ZnMgSe<sub>2</sub> in P3m1, F at the Se position, Wyckoff position 1b at (1/3, 2/3, 0.13) / HSE06 / transition level above valence band (+1/-1): 2.60 eV / transition level below conduction band (+1/-1): 0.17 eV
Al<sub>9</sub>Fe<sub>3</sub>Ca in C2/m, compare: mixture / PBEsol / volume in PBEsol: 14.80 Å³ per atom / formation energy in PBEsol: -0.319 eV per atom / largest moment on an atom in PBEsol: 1.32 μB
Rb5Sb2As2 in C2/m / r²SCAN / density: 3.75 g/cm³ / energy above competing phases: 1 meV/atom / cohesive energy: 2.18 eV/atom / states at Fermi level: 0.27 per eV per atom
Hg<sub>2</sub>LiNaI<sub>6</sub> in Cm / PBEsol / volume: 36.7 Å³ per atom
InZnAg<sub>2</sub>S<sub>4</sub> in I-4 / r²SCAN / quadrupole coupling size (In): 7.58 MHz / highest NQR line (In): 1.26 MHz / field gradient Vzz (S): 4.57 ×10²¹ V/m² / field gradient's asymmetry (S): 0.24 / quadrupole coupling size (S): 7.66 MHz / highest NQR line (S): 3.87 MHz
Pb<sub>3</sub>In<sub>3</sub>Cu<sub>4</sub>Ti<sub>6</sub> in Amm2 / HISS (remark: doubtful: the cell and its end members may not have kept one structure) / energy of mixing from Ti3Cu2In3 and Ti3Cu2Pb3 in the P-62m structure: 4.591 meV/atom
A15 V3Sn in Pm-3n / LAK / calculated band gap: 0.08 eV [experimental value: band gap = 0 eV (A15, a metal, no gap)]
MoPd3 in I4/mmm, (100) surface, 3.8 Å film / r²SCAN / work function: 5.00 eV
melt-quenched amorphous C–H (55 at.% C and 45 at.% H, 2.090 g/cc) / r²SCAN+rVV10 (remark: a learned potential made the glass) / Young's modulus: 212.968 GPa / mean coordination: 3.529 / mean bond length: 1.489 Å / formation energy: 0.162 eV/atom / pressure: 16.333 GPa
MoLaN<sub>3</sub> in Ama2 / r²SCAN / quadrupole coupling size (Mo): 4.32 MHz / highest NQR line (Mo): 1.23 MHz
La<sub>2</sub>BaTe<sub>4</sub> in Pnma / r²SCAN+rVV10 / field gradient Vzz (Ba): 3.98 ×10²¹ V/m² / field gradient's asymmetry (Ba): 0.70 / quadrupole coupling size (Ba): 22.7 MHz / highest NQR line (Ba): 12.2 MHz
alpha-quartz GeO<sub>2</sub> in P3<sub>1</sub>21, defect pair of interstitial H and Si at the Ge position / r²SCAN (remark: the host may rearrange around Si_Ge–H_i(-1)) / transition level above valence band (+1/-1): 3.81 eV
Sn<sub>3</sub>ZnPb<sub>2</sub>Se<sub>6</sub> in C2/m, using the Pb<sub>2</sub>CdSn<sub>3</sub>Se<sub>6</sub> cell parameters / PBEsol / lowest optical phonon at the zone centre (negative if imaginary): -79.79 cm⁻¹
La<sub>6</sub>N<sub>3</sub>S<sub>4</sub>Cl in Pnma / r²SCAN / electrons per atom (filled shells, S 3p): 4.7 / band centre from the valence band top (filled shells, S 3p): -1.85 eV / electrons per atom (filled shells, Cl 3p): 5.3 / band centre from the valence band top (filled shells, Cl 3p): -4.95 eV
Li<sub>2</sub>GeF<sub>6</sub> in P-31m / LDA / volume: 9.3 Å³ per atom [experimental value: Li2GeF6 (P321): volume = 10.48 Å³/atom (diffraction)]
NaCsH<sub>2</sub> in R3m / PBEsol+D4 / volume: 20.6 Å³ per atom
Au<sub>5</sub>GeSb in P4/mmm / vdW-DF2 / density of states within about 0.2 eV of the Fermi level: 0.282 states/eV per atom
ScBiTe<sub>3</sub> in R3m, antisite Sc on the Bi sublattice, growth conditions most conducive to defect formation / r²SCAN+rVV10 with HSE06 band edges / formation energy with Fermi level in mid gap: 0.21 eV
GaZnV in P4/nmm / r²SCAN / interband ε2 (0.5 eV): 28 / interband ε2 (0.75 eV): 21 / interband ε2 (1 eV): 25 / interband ε2 (1.25 eV): 28 / interband ε2 (1.5 eV): 36 / interband ε2 (2 eV): 33
Bi<sub>2</sub>Pd<sub>8</sub>As in P4/mmm / r²SCAN (remark: metallic, and in good metals electrons carry most of the heat) / bulk over shear modulus: 5.35 / longitudinal sound speed: 3.86 km/s / transverse sound speed: 1.49 km/s / mean sound speed: 1.69 km/s / Debye temperature: 196 K / minimum lattice thermal conductivity: 0.57 W/(m K)
Sr2PtZn3 in Fmmm / r²SCAN / nearest neighbours (Pt–Zn): 2.53 Å / nearest neighbours (Sr–Pt): 3.27 Å / nearest neighbours (Sr–Zn): 3.30 Å
Y2AgSi2 in P4/mbm / r²SCAN / nearest neighbours (Si–Si): 2.38 Å / nearest neighbours (Ag–Si): 2.79 Å / nearest neighbours (Y–Si): 2.93 Å
CaSb<sub>2</sub>H<sub>2</sub>F<sub>14</sub> in P2<sub>1</sub>/c / r²SCAN / formation energy: -2.62 eV per atom
PrSbO<sub>4</sub> in P2<sub>1</sub>/c / GW (G₀W₀@r²SCAN) (remark: 4f levels left out) / calculated least direct gap: 4.62 eV / quasiparticle weight at valence top: 0.77 / quasiparticle weight at conduction bottom: 0.82 / calculated band gap with spin-orbit coupling: 4.59 eV / calculated least direct gap with spin-orbit coupling: 4.61 eV